crystal; space group; case; theory; remark; result; expt.
hexagonal InGaO₃(112̄0) deposited on orthorhombic Zn₂SnO₄(001) [spinel (100)]; -; -; r²SCAN+rVV10 with HSE06 band edges; -; "VBO (InGaO₃ − Zn₂SnO₄) -0.83 eV; CBO (InGaO₃ − Zn₂SnO₄) -0.35 eV"; -
Ca₂NiAu₃Ga₄; P4̄m2; +2.4% biaxial strain in the (100) plane; r²SCAN+rVV10; doubtful; strain-induced change in total energy 9.250 meV per atom; -
ThTe₃; P2₁/m; at 600 K; r²SCAN+rVV10; -; "third-order force as a percentage of the second-order force for classical thermal displacements 28; four-phonon percentage of the total scattering rate of heat-carrying phonons 25; percentage contribution of tunneling to thermal conductivity 8"; -
In₃B₂As₅; Imm2; -; HSE06; -; "mass density 5.727 g/cm3; average nearest-neighbor distance 2.266 angstrom; cell parameter a 3.850 angstrom; lattice parameter b 19.36 angstrom; unit cell dimension c 5.763 angstrom; mean In-site bond distance (CN = 4) 2.606 angstrom"; -
Na2Sn2Se5; Pbca; -; r²SCAN; -; "shear modulus G 10 GPa; Young's modulus of elasticity 27 GPa"; -
Sn₂S₃Te; -; nanosheet; r²SCAN; -; VBM depth below vacuum 6.23 eV; -
SiP₂O₇; P6₃/m; conduction-band electrons; HSE06 with spin–orbit coupling; -; "(PF/τ)_max (300 K) 3.1 ×10¹⁰ W/(m K² s); (PF/τ)_max (600 K) 8.3 ×10¹⁰ W/(m K² s); (PF/τ)_max (900 K) 16 ×10¹⁰ W/(m K² s)"; -
Ca(BF₄)₂; R3̄; -; r²SCAN+rVV10; -; atomic volume 11.1 Å³/atom; Ca(BF4)2 (Pbca): volume 12.56 Å³/atom (diffraction)
Y₆C₂NO₃; C2/m; at 6 GPa; r²SCAN-L; -; N(E) within ~0.4 eV of E_F 0.134 states/eV per atom; -
NbSe₂Cl₂; -; nanosheet, -2% uniaxial strain in its plane, at right angles to a shortest lattice vector; HSE06; -; electron effective mass 1.15 mₑ; -
Bi2CoO3(SO4); Pbcm; (121) surface, ending in O over Co (out of CoO), O (out of CoO) and BiO, from the bulk band edges; r²SCAN+U+rVV10; -; surface electron affinity (EA) 3.00 eV; -
C₂₆H₂₂N₄O₄; P1̄; -; r²SCAN+rVV10; -; "energy above hull (E_hull) 224 meV per atom; E_coh 5.17 eV per atom; mass density 1.43 g/cm3"; -